Simulation summary

Experiment gives Al3Ni2 (P-3m1) a standard entropy of 136.5 J/(mol K) (δ, 298 K). delta-Al3Ni2 was studied in PET-OMAD-S (machine-learned potential), where its entropy at 298.15 K equals 118.20 J/(mol K).
GdZrIr2H4 [Amm2, No. 38] (element: H) was studied in a learned potential, harmonic, at constant volume, on a structure that the potential relaxed and DFT didn't, where its lattice specific heat C_v at 298 K (harmonic phonons, ML potential) equals 112.8 J/(mol K).
Within r2SCAN, quasi-harmonic to first order, at constant pressure, with the electrons' part, if any, åkermanite-type Sr2FeSi2O7 is found to have a C_p(300 K) from r2SCAN of 217 J/(mol K).
copper silver selenide (AgCuSe) [P212121, No. 19] was studied in PBEsol, harmonic, where its ZPE (PBEsol) equals 22.4 meV atom⁻¹ and its vibrational contribution to the entropy at T = 298 K from DFT-PBEsol equals 129.3 J/(mol K).
Experiment gives NaI (Fm-3m) a linear thermal expansion coefficient of 44.7 10⁻⁶/K (300 K), a Grüneisen parameter of 1.74, a heat capacity of 52.1 J/(mol K) (298.15 K, evaluated compilation) and a standard entropy of 98.53 J/(mol K) (298 K). sodium iodide (NaI) [Fm-3m, No. 225] was studied in GGA-PBEsol, where its isotropically averaged linear thermal expansion coefficient (TEC) at room temperature equals 41.05 ×10⁻⁶ K⁻¹, its Grüneisen γ(300 K) equals 1.743, its heat capacity at constant pressure (300 K) equals 52.08 J/(mol K) and its entropy at 298.15 K equals 97.18 J/(mol K).
Within r2SCAN+rVV10, harmonic, TmTe2 [P4/nmm, No. 129] is found to have a S_vib(298 K, r2SCAN) of 139.5 J/(mol K), a lowest r2SCAN vibrational frequency among modes that double the unit cell (negative for an imaginary mode) of 33 cm^-1, a r2SCAN frequency of the highest-lying Γ phonon before the LO-TO correction of 178 cm^-1, a phonon DOS centroid (r2SCAN) of 95 cm^-1, a zero-point energy (r2SCAN) of 17.6 meV atom⁻¹ and an upper bound over lower bound of the lowest forbidden phonon frequency range (DFT-r2SCAN, 1 if there is none) of 1.
In the lab, CaWO4 (I41/a) shows a volume of 13.02 Å³/atom (298 K, diffraction) and a standard entropy of 126.36 J/(mol K) (298 K). Within PET-MAD, anharmonic (SCPH), at 300 K, on a structure that the potential relaxed and DFT didn't, CaWO4 [I41/a] (temperature: 300) is found to have an equilibrium volume at room temperature (SCPH, MLIP) of 13.19 Å3/atom and a lattice vibrational entropy at room temperature (SCPH, ML force field) of 124.2 J/(mol K).
ScCuSn [F-43m, No. 216] was studied in PET-OMAD-S (machine-learned potential), where its lowest zone-center optical phonon frequency (negative if imaginary) equals 183.4 cm^-1, its isotropically averaged linear thermal expansion coefficient (TEC) at room temperature equals 13.28 ×10⁻⁶ K⁻¹, its Grüneisen γ(300 K) equals 1.623, its heat capacity at constant pressure (300 K) equals 72.00 J/(mol K) and its entropy at 298.15 K equals 98.10 J/(mol K).
Measurements on LaSi2 (ThSi2 type, I41/amd) find a Sommerfeld coefficient of 6 mJ/(mol K²) (polycrystal). Within PBEsol with the coupling to phonons, LaSi2 [P6/mmm] is found to have a Sommerfeld constant γ of 10.95 mJ/(mol K²).
Within a learned potential, quasi-harmonic to first order, at constant pressure, on a structure that the potential relaxed and DFT didn't, TaPdAu [Pnma, No. 62] is found to have a C_p at room temperature (MLIP) of 73.5 J/(mol K).
Cs2LiScI6 [Fm-3m, No. 225] was studied in r2SCAN+rVV10, harmonic, where its S_vib(298 K, r2SCAN) equals 540 J/(mol K), its lowest r2SCAN vibrational frequency among modes that double the unit cell (negative for an imaginary mode) equals 8 cm^-1, its r2SCAN frequency of the highest-lying Γ phonon before the LO-TO correction equals 228 cm^-1, its phonon DOS centroid (r2SCAN) equals 84 cm^-1, its zero-point energy (r2SCAN) equals 15.6 meV atom⁻¹ and its upper-to-lower edge frequency ratio of the lowest phonon band gap from dispersion-corrected r2SCAN (1 if no gap) equals 1.13.
Na4HgTlSb [R3m] was studied in PET-OMAD, harmonic (on a structure that the potential relaxed and DFT didn't), where its first phononic band gap edge ratio from a machine-learned interatomic potential (upper/lower, 1 when there is no gap) equals 1.1, its E_ZP (ML potential) equals 18.1 meV atom⁻¹, its vibrational entropy at 298 K from a machine-learning potential equals 339.5 J/(mol K) and its lattice specific heat C_v at 298 K (harmonic phonons, ML potential) equals 170.8 J/(mol K).
Cd2TeS [P-4m2, No. 115] was studied in PET-OMAD-S (machine-learned potential), where its isotropically averaged linear thermal expansion coefficient (TEC) at room temperature equals 4.739 ×10⁻⁶ K⁻¹, its Grüneisen γ(300 K) equals 0.509, its heat capacity at constant pressure (300 K) equals 95.60 J/(mol K) and its entropy at 298.15 K equals 169.36 J/(mol K).
Within PET-OMat, harmonic, on a structure that the potential relaxed and DFT didn't, CsY5CoI8 [P4/m] is found to have a first phononic band gap edge ratio from a machine-learned interatomic potential (upper/lower, 1 when there is no gap) of 1.15, an E_ZP (ML potential) of 16.5 meV atom⁻¹ and a vibrational entropy at 298 K from a machine-learning potential of 770 J/(mol K).
Experimentally, InP (F-43m) at ambient pressure has a Grüneisen parameter of 0.6 (high-temperature value, thermal expansion) and a standard entropy of 59.8 J/(mol K) (298.15 K, evaluated compilation). Experimentally, InP (cubic, F-43m) at ambient pressure has a linear thermal expansion coefficient of 4.5 10⁻⁶/K and a heat capacity of 45.44 J/(mol K). Within DFT-LDA, ZB indium phosphide (InP) (P = 2 GPa) is found to have an isotropically averaged linear thermal expansion coefficient (TEC) at room temperature of 2.885 ×10⁻⁶ K⁻¹, a Grüneisen γ(300 K) of 0.451, a heat capacity at constant pressure (300 K) of 44.78 J/(mol K) and an entropy at 298.15 K of 63.12 J/(mol K).
MgPd2Ag [P4/mmm] was studied in r2SCAN, harmonic, where its upper bound over lower bound of the lowest forbidden phonon frequency range (DFT-r2SCAN, 1 if there is none) equals 1.37, its zero-point energy (r2SCAN) equals 28.4 meV atom⁻¹ and its S_vib(298 K, r2SCAN) equals 146.8 J/(mol K).